## ThKSb2Se6 (P2_1/c, #14)
r2SCAN+rVV10 shifted to the HSE06 gap results
n_∞: 3.47
high-frequency relative permittivity: 12.0
n at 589 nm: 3.99
Δn(λ → ∞): 0.816
Δn at 589 nm: 0.680
optical absorption edge at 1 μm⁻¹ (direct transitions only): 1.51 eV

## Y2H2IBr3 (P3m1, #156)
r2SCAN+rVV10 shifted to the HSE06 gap results
n_∞: 2.15
high-frequency relative permittivity: 4.61
n at 589 nm: 2.22
Δn(λ → ∞): 0.059
Δn at 589 nm: 0.074
Abbe coefficient: 21

## InCe2Na3S6 (C2/m, #12)
r2SCAN shifted to the HSE06 gap results
n_∞: 2.11
high-frequency relative permittivity: 4.45
n at 589 nm: 2.18
Δn(λ → ∞): 0.104
Δn at 589 nm: 0.124
optical absorption edge at 1 μm⁻¹ (direct transitions only): 2.60 eV

## Ba2BrCl3 (P-4m2, #115)
r2SCAN+rVV10 shifted to the HSE06 gap results
n_∞: 1.72
high-frequency relative permittivity: 2.96
n at 589 nm: 1.74
Δn(λ → ∞): 0.001
Δn at 589 nm: 0.001
Abbe coefficient: 44

## SrUO2(SeO3)2 (P-1)
r2SCAN shifted to the HSE06 gap results
n_∞: 1.83
high-frequency relative permittivity: 3.34
n at 589 nm: 1.87
Δn(λ → ∞): 0.076
Δn at 589 nm: 0.089
Abbe coefficient: 29

## CaAgMgF6 (P42nm)
r2SCAN shifted to the HSE06 gap results
n_∞: 1.55
high-frequency relative permittivity: 2.40
n at 589 nm: 1.59
Δn(λ → ∞): 0.044
Δn at 589 nm: 0.070
optical absorption edge at 1 μm⁻¹ (direct transitions only): 2.57 eV

## Fr4CaMg3F12 (R-3m)
r2SCAN shifted to the HSE06 gap results
n_∞: 1.54
high-frequency relative permittivity: 2.37
n at 589 nm: 1.55
Δn(λ → ∞): 0.002
Δn at 589 nm: 0.002
Abbe coefficient: 88

## PuCaLi2O6 (R-3, #148)
r2SCAN shifted to the HSE06 gap results
n_∞: 2.14
high-frequency relative permittivity: 4.58
n at 589 nm: 2.30
Δn(λ → ∞): 0.125
Δn at 589 nm: 0.189
optical absorption edge at 1 μm⁻¹ (direct transitions only): 2.45 eV

## AlGaBeSe4 (I-4, #82)
r2SCAN shifted to the HSE06 gap results
n_∞: 2.46
high-frequency relative permittivity: 6.04
n at 589 nm: 2.60
Δn(λ → ∞): 0.036
Δn at 589 nm: 0.043
Abbe coefficient: 13

## NbAgTeO6 (P-31c, #163)
r2SCAN shifted to the HSE06 gap results
n_∞: 2.11
high-frequency relative permittivity: 4.44
n at 589 nm: 2.24
Δn(λ → ∞): 0.152
Δn at 589 nm: 0.219
optical absorption edge at 1 μm⁻¹ (direct transitions only): 2.23 eV

## Bi2ZnK3Cs (P6_3/mmc, #194)
r2SCAN+rVV10 shifted to the HSE06 gap results
n_∞: 2.64
high-frequency relative permittivity: 6.95
n at 589 nm: 3.35
Δn(λ → ∞): 0.689
Δn at 589 nm: 1.350
optical absorption edge at 1 μm⁻¹ (direct transitions only): 1.60 eV

## Hf2CoIrBi2 (Pm)
r2SCAN shifted to the HSE06 gap results
n_∞: 4.17
high-frequency relative permittivity: 17.4
n at 589 nm: 4.99
Δn(λ → ∞): 0.017
Δn at 589 nm: 0.035
optical absorption edge at 1 μm⁻¹ (direct transitions only): 0.94 eV

## MnYBaSe4 (P-1, #2)
r2SCAN+rVV10 shifted to the HSE06 gap results
n_∞: 3.47
high-frequency relative permittivity: 12.0
Δn(λ → ∞): 2.060
Δn at 589 nm: 1.947
optical absorption edge at 1 μm⁻¹ (direct transitions only): 0.98 eV

## TiCr2MnSe6 (R3, #146)
r2SCAN shifted to the HSE06 gap results
n_∞: 4.46
high-frequency relative permittivity: 19.9
n at 589 nm: 2.97
Δn(λ → ∞): 0.274
Δn at 589 nm: 0.250
optical absorption edge at 1 μm⁻¹ (direct transitions only): 0.84 eV

## BiThLiS (P4/nmm, #129)
r2SCAN shifted to the HSE06 gap results
n_∞: 3.79
high-frequency relative permittivity: 14.4
n at 589 nm: 4.62
Δn(λ → ∞): 0.322
Δn at 589 nm: 0.213
optical absorption edge at 1 μm⁻¹ (direct transitions only): 1.08 eV

## Er2GeCl2 (P-3m1, #164)
r2SCAN+rVV10 shifted to the HSE06 gap results
n_∞: 3.42
high-frequency relative permittivity: 11.7
n at 589 nm: 2.47
Δn(λ → ∞): 1.118
Δn at 589 nm: 0.741
optical absorption edge at 1 μm⁻¹ (direct transitions only): 0.94 eV

## CsSb4O6I (P6/mmm, #191)
r2SCAN+rVV10 shifted to the HSE06 gap results
n_∞: 2.06
high-frequency relative permittivity: 4.24
n at 589 nm: 2.15
Δn(λ → ∞): 0.167
Δn at 589 nm: 0.205
Abbe coefficient: 16

## InK3P2 (Ibam, #72)
r2SCAN+rVV10 shifted to the HSE06 gap results
n_∞: 2.47
high-frequency relative permittivity: 6.12
n at 589 nm: 2.91
Δn(λ → ∞): 0.108
Δn at 589 nm: 0.106
optical absorption edge at 1 μm⁻¹ (direct transitions only): 1.79 eV

## C5H4N4O (C2/c, #15)
r2SCAN+rVV10 shifted to the HSE06 gap results
n_∞: 1.85
high-frequency relative permittivity: 3.41
n at 589 nm: 1.91
Δn(λ → ∞): 0.362
Δn at 589 nm: 0.415
Abbe coefficient: 18

## LiGdC2N4 (P2_1/m, #11)
r2SCAN shifted to the HSE06 gap results
n_∞: 2.05
high-frequency relative permittivity: 4.20
n at 589 nm: 2.10
Δn(λ → ∞): 0.457
Δn at 589 nm: 0.500
Abbe coefficient: 27

## MoSe2 (P-6m2, #187)
r2SCAN+rVV10 shifted to the HSE06 gap results
n_∞: 3.40
high-frequency relative permittivity: 11.5
n at 589 nm: 4.08
Δn(λ → ∞): 0.824
Δn at 589 nm: 1.460
optical absorption edge at 1 μm⁻¹ (direct transitions only): 1.90 eV
measured: MoSe2 (2H, P63/mmc): refractive index 4.93 (at 590 nm, Kramers-Kronig reflectivity), electronic permittivity 17.1 (in the basal plane, infrared reflectivity); MoSe2 (layered, uniaxial, P63/mmc): size of the birefringence 1.44 (at 1550 nm, optically negative, spectroscopic ellipsometry)

## half-Heusler NiLuSb
r2SCAN shifted to the HSE06 gap results
n_∞: 3.99
high-frequency relative permittivity: 15.9
n at 589 nm: 4.85
optical absorption edge at 1 μm⁻¹ (direct transitions only): 1.49 eV
calculated absorption threshold measured from the band-gap energy: 1.14 eV
optical absorption edge at 10 μm⁻¹ (direct transitions only): 1.54 eV

## Ba7NbB6O18 (R-3, #148)
r2SCAN shifted to the HSE06 gap results
n_∞: 1.76
high-frequency relative permittivity: 3.10
n at 589 nm: 1.79
Δn(λ → ∞): 0.011
Δn at 589 nm: 0.011
optical absorption edge at 1 μm⁻¹ (direct transitions only): 4.45 eV

## SnCeSr2O6 (P2_1/c, #14)
r2SCAN shifted to the HSE06 gap results
n_∞: 1.95
high-frequency relative permittivity: 3.80
n at 589 nm: 1.99
Δn(λ → ∞): 0.013
Δn at 589 nm: 0.014
Abbe coefficient: 32